Computed values

Ag2MgGeTe4 in I-42m by r2SCAN+rVV10 -> formation energy -0.28 eV per atom
C9H7BrCl3N3 in P21, no. 4 by r2SCAN+rVV10 -> formation energy -0.02 eV per atom
UFe4Al8 in I4/mmm, no. 139 by DFT-r2SCAN -> formation energy -0.31 eV per atom
ScCo5 in P6/mmm, no. 191 by AM05 (remark: doubtful: it includes the strain energy of another functional's geometry) -> formation energy -0.07 eV per atom
KPb12MoS14 in P1, no. 1 by r2SCAN+rVV10 -> formation energy -0.70 eV per atom
NpHBr6 in C2/m, no. 12 by r2SCAN+rVV10 -> formation energy -1.03 eV per atom
HgF in I4/mmm by vdW-DF3-opt2 -> formation energy -1.26 eV per atom; vs measured: formation enthalpy = -497 kJ/mol for Hg2F2 (298 K)
B2 YMg in Pm-3m, no. 221 by HSE06+D3 -> formation energy -0.14 eV per atom; vs measured: formation enthalpy = -25.2 kJ/mol (powder)
W2CoAl3 in R-3m, no. 166 by DFT-HSE06 (remark: doubtful: it includes the strain energy of another functional's geometry) -> formation energy -0.17 eV per atom
Ba4RhRe2O12 in R3m, no. 160 by DFT-r2SCAN -> formation energy -2.38 eV per atom
PtSbAs in P213 by SevenNet-l3i5 (machine-learned potential) -> formation energy -0.49 eV per atom
LaCeH2Te2 in P-6m2, no. 187 by DFT-r2SCAN -> formation energy -1.42 eV per atom
TiMnSb in P4/nmm, no. 129 by DFT-r2SCAN -> formation energy -0.40 eV per atom
CaScSn2 in Amm2 by DFT-r2SCAN -> formation energy -0.61 eV per atom
AgCu(SeO4)2 in P-1, no. 2 by DFT-r2SCAN -> formation energy -0.58 eV per atom
Ti2MoIr in P4/mmm, no. 123 by DFT-r2SCAN -> formation energy -0.67 eV per atom
Hg2Zn2S3Se in R3m by DFT-PBEsol -> formation energy -0.43 eV per atom
Mn6GePo4 in P4/n by r2SCAN+rVV10 -> formation energy -0.15 eV per atom
ZrTiRu in I4mm by DFT (LDA) (remark: doubtful: it includes the strain energy of another functional's geometry) -> formation energy -0.44 eV per atom
multilayer Ti3C2 MXene by DFT-r2SCAN -> formation energy -0.81 eV per atom
weissbergite (TlSbS2) in P-1, no. 2 by optB88-vdW -> formation energy -0.40 eV per atom
ordered HgGe0.5Si0.5P2 in I-4, no. 82 by AM05 (remark: doubtful: it includes the strain energy of another functional's geometry) -> formation energy -0.05 eV per atom
SrNiAl4Si2 in P4/mmm, no. 123 by DFT-r2SCAN -> formation energy -0.42 eV per atom
ZrCuGa in P-6m2, no. 187 by DFT-r2SCAN -> formation energy -0.51 eV per atom